Calculated properties

Q: What does PET-OMAD-S (machine-learned potential) give for zinc-blende CdO?
A: The mean atomic volume is 16 Å3/atom.
When CdO (Fm-3m) is measured, the volume is 12.95 Å³/atom (diffraction).

Task: estimate the DFT-r2SCAN result for tetragonal FeGa2Ir4Zn [P4/mmm, No. 123].
Answer: fractional change in magnetic moment per fractional change in volume 0.30 and bulk modulus 250 GPa